Simulation summary

r²SCAN+rVV10 predicts that La3ScO (Pm-3m) has an elastic constant (C11) of 95.2 GPa, an elastic constant (C12) of 41.7 GPa and an elastic constant (C44) of 35.5 GPa.
r2SCAN gives MgCrB4 (I-4m2) a shear modulus of 197 GPa, a Young's modulus of 444 GPa, a Poisson ratio of 0.13, a density of 4.01 g/cm³, a hydrostatic bulk modulus of 197 GPa and a universal anisotropy index of 0.07.
r²SCAN+rVV10 gives YInS3 (P21/m) a bulk modulus of 39 GPa.
r2SCAN predicts that Ti3CSe (Cmcm) has a unscreened plasma energy of free electrons of 2.47 eV, a least unscreened plasma energy over polarisations of 1.99 eV, a lowest plasmon of 20.53 eV, a plasmonic quality −ε1/ε2 at 633 nm of 0.11, a sunlight absorbed by an opaque piece of 43 % and a daylight through a 10 nm film of 30 %.
r2SCAN gives IrNi3Ge2Si2 (Pm) (-1.2% uniaxial deformation along [001]) a lattice constant a of 5.280 Å, a lattice constant b of 3.437 Å, a lattice constant c of 5.821 Å, a density of 8.956 g/cm³, a mean distance to the nearest neighbour of 2.330 Å and a shortest distance from Ni to its first shell of neighbours of 2.266 Å.
In experiments on undoped YCuO2 (phase not stated), the optical gap is 3.5 eV. MS1 gives a Zn-on-Cu substitution (Zn_{Cu}) in 2H-YCuO2 (1 out of 8) a calculated widest gap near the Fermi level of 1.722 eV and a calculated gap between filled and empty levels of 0.127 eV.
r2SCAN predicts that Na2CdRhF8 (Cmmm) has a hole mass (along a) of 33 m_e.
Experimentally, unstrained InSe (P-6m2) has a band gap of 1.31 eV (4 K, near-band-edge photoluminescence peak). r2SCAN predicts that ε-InSe (shear strain of +3.38% between the [1-100] and [0001] directions) has a calculated band gap of 0.86 eV.
HSE06 predicts that Co2AlO4 (Imma) has a calculated band gap of 3.24 eV.
r2SCAN gives Cs3Y2(NH2)9 (R-3c) an electrons per atom (filled shells, Cs 5p) of 5.9, a band centre from the valence band top (filled shells, Cs 5p) of -8.06 eV, an electrons per atom (filled shells, Y 4d) of 1.3, a band centre from the valence band top (filled shells, Y 4d) of -2.37 eV, an electrons per atom (filled shells, N 2p) of 4.4 and a band centre from the valence band top (filled shells, N 2p) of -2.76 eV.
HSE06 with spin–orbit coupling gives Ag2CuAsS4 (I-4) a undoped conductivity over relaxation time (900 K) of 0.0020 ×10¹⁸ per Ω m s.
HSE06 gives Sc2Hf2O7 (C2/m) a formation energy of -3.54 eV per atom.
HSE06 gives La2AlInO6 (R-3) a formation energy of -3.03 eV per atom.
r2SCAN predicts that La6FeSn2 (P-62m) has an electrons per atom (filled shells, La 5d) of 2.2, a band centre from the Fermi level (filled shells, La 5d) of -1.50 eV, an electrons per atom (filled shells, La 4f) of 0.1, a band centre from the Fermi level (filled shells, La 4f) of -1.10 eV, an electrons per atom (filled shells, Fe 3d) of 6.6 and a band centre from the Fermi level (filled shells, Fe 3d) of -2.77 eV.
HSE06 gives In on Zn's site next to a vacancy of Zn in zinc-blende ZnSe (F-43m) (remark: the host may rearrange around In_Zn–v_Zn(+1)) a net spin moment (charge +1) of 0 μB.
r²SCAN with HSE06 band edges gives a vacant O site (Va_{O}) in LiScO2 (I41/amd) (remark: further charges may be stable) a unpaired electrons (charge +2) of 0.00, a unpaired electrons (charge +1) of 1 and a unpaired electrons (charge 0) of 0.00.